Formula & Space group & Case & expt. & Theory & Remark & Result \\
\hline
HfH$_{2}$/Si (001) interface & - & - & - & r2SCAN & - & interface energy 1.19 J/m² \\
monoclinic C$_{5}$H$_{5}$Ag$_{2}$Cl$_{2}$NS & P2$_{1}$/c, #14 & - & - & r2SCAN+rVV10 & - & elastic constant (C44) 7.8 GPa; elastic constant (C55) 12.5 GPa; elastic constant (C66) 8.1 GPa; elastic constant (C15) -0.3 GPa; elastic constant (C25) 1.7 GPa; elastic constant (C35) -10.7 GPa \\
triclinic Ba(AsF$_{6}$)F & P-1, #2 & - & - & r2SCAN & without LO-TO splitting & highest zone-center phonon 704 cm-1 \\
trigonal Pb$_{2}$VMo$_{2}$Se$_{10}$ (lead vanadium molybdenum selenide) & P-3m1, #164 & - & - & r2SCAN+rVV10 & - & theoretical band gap 0.0 eV \\
brownmillerite-type Sr$_{2}$In$_{2}$O$_{5}$ & - & +2.4% biaxial strain in the (100) plane, other dimensions held & - & PBEsol & - & lowest optical phonon at the zone centre (negative if imaginary) 16.68 cm⁻¹ \\
Zr2FeNiSb2 & I-42d & at 600 K & - & r2SCAN & - & cubic forces at classical thermal displacements percent of harmonic 17; four phonon percent of heat carrying phonons scattering 7; tunnelling percent of conductivity 6 \\
alpha-lithium metaaluminate & R-3m, #166 & at 600 K & - & r2SCAN & - & median speed (heat carriers along the best direction) 4.3 km/s; median lifetime (heat carriers along the best direction) 0.75 ps \\
monoclinic Cs$_{2}$KTl$_{3}$Cl$_{6}$ (cesium potassium thallium chloride) & C2/m, #12 & - & - & r2SCAN+rVV10 & - & electron mass (along b) 0.54 m_e; electron mass (at 8° from c) 0.93 m_e; electron mass (at 8° from the normal to the bc plane) 6.4 m_e \\
orthorhombic Mn$_{3}$SiC & Cmcm, #63 & double counting: fixed, bands: r2scan, kelvin: 600 & - & r2SCAN+DMFT at 600 K with a fixed double counting & - & magnetic ions' share of the states at the poorer edge of the gap by DMFT, taken as 0 if there is no gap or a wide band sets it 0.00 % \\
kotoite-type magnesium orthoborate & - & substitutional Sm on the Mg site, site 4f at 0 0.5 0.19 & - & r2SCAN with HSE06 band edges & further charges may be stable & zero phonon line (hole capture at charge -1) 5.16 eV; relaxation energy (hole capture at charge -1) 2.02 eV; mean phonon energy (hole capture at charge -1) 104 meV; lower bound on the Huang Rhys factor (hole capture at charge -1) 19.5; classical barrier to nonradiative capture (hole capture at charge -1) 1.22 eV; emission peak if radiative (hole capture at charge -1) 3.14 eV \\
MoS2 & P63/mmc & - & bulk modulus 53.4 GPa (powder, energy-dispersive synchrotron XRD in a diamond anvil cell) & LDA & - & bulk modulus 61 GPa \\
MgInMoF6 & P-31c & - & - & r2SCAN+U & - & elastic constant (C11) 73.6 GPa; elastic constant (C12) 42.2 GPa; elastic constant (C13) 26.1 GPa; elastic constant (C33) 38.1 GPa; elastic constant (C44) 10.4 GPa; elastic constant (C15) 3.1 GPa \\
triclinic C$_{13}$H$_{11}$NO$_{3}$S & P-1, #2 & - & - & r2SCAN+rVV10 & - & quadrupole coupling size (S) 35.1 MHz; highest NQR line (S) 19.9 MHz \\
half-Heusler titanium cobalt antimonide & - & hole transport & - & HSE06+SOC & - & highest power factor over relaxation time (300 K) 22 ×10¹⁰ W/(m K² s); highest power factor over relaxation time (600 K) 66 ×10¹⁰ W/(m K² s); highest power factor over relaxation time (900 K) 110 ×10¹⁰ W/(m K² s) \\
cubic Ti-Fe-Pt-Zn compound TiFePtZn & F-43m, #216 & - & - & r2SCAN & - & Neel temperature 361 K; mean field temperature 505 K; Curie Weiss temperature -200 K; magnon bandwidth 261 meV; fastest magnon speed 67 km/s \\
ErPd2Si2 & I4/mmm & - & - & r2SCAN & - & states at the Fermi level per eV per atom of its element (Er 5d) 0.56; states at the Fermi level per eV per atom of its element (Pd 4d) 0.31; states at the Fermi level per eV per atom of its element (Si 3p) 0.32 \\
orthorhombic CoNi$_{3}$Si$_{4}$ (cobalt nickel silicide) & Pmc2$_{1}$, #26 & - & - & PBEsol & - & volume 12 Å³/atom \\
Ca2YbCu2O4Cl2 & I4/mmm & - & - & r2SCAN & - & magnetic moment 0.0 μB/atom \\
tetragonal Ca-Mg-Pd compound CaMgPd$_{2}$ & P4/mmm, #123 & - & - & r2SCAN & - & width of hyperbolic range 0.00 eV; mean interband ε2 from 800 to 2500 nm 23 \\
SrLa3MgAlO8 & Amm2 & - & - & r2SCAN & - & electron density of states mass 0.62 m_e; effective density of conduction states at 300 K 1.2e+19 per cm³; distance to the next conduction band 1.51 eV; hole mass 2.0 m_e; hole density of states mass 6.1 m_e; effective density of valence states at 300 K 3.7e+20 per cm³ \\
GaTe$_{1-x}$Se$_{x}$ (x = 0.5) & P6$_{3}$/mmc, #194 & random solid solution & GaTe0.5Se0.5 (alloy, monoclinic, C2/m): band gap 1.8 eV (nanostructure, photoluminescence) & HSE06 & - & theoretical band gap with spin-orbit coupling 1.36 eV; theoretical least direct gap 1.57 eV; theoretical gap bowing 0.03 eV \\
tetragonal K$_{2}$BaPa$_{2}$O$_{7}$ (potassium barium protactinium oxide) & I4/mmm, #139 & - & - & r2SCAN & - & electrons per atom (filled shells, K 3p) 6.0; band centre from the valence band top (filled shells, K 3p) -12.47 eV; electrons per atom (filled shells, Ba 5p) 5.9; band centre from the valence band top (filled shells, Ba 5p) -11.30 eV; electrons per atom (filled shells, Pa 6d) 1.7; band centre from the valence band top (filled shells, Pa 6d) -2.92 eV \\
CdSnAsP & Cc & - & - & r2SCAN+rVV10 and r2SCAN & - & elastic constant (C44) 38.9 GPa; elastic constant (C55) 38.9 GPa; elastic constant (C66) 18.4 GPa; elastic constant (C15) -0.5 GPa; elastic constant (C25) 0.9 GPa; elastic constant (C35) -0.4 GPa \\
gudmundite (FeSbS) & - & - & density 6.978 g/cm³ (gudmundite, 298 K, X-ray diffraction) & r2SCAN & - & energy above hull 114 meV/atom; cohesive energy 3.64 eV/atom; density 7.05 g/cm³; formation energy with spin-orbit coupling -0.251 eV/atom \\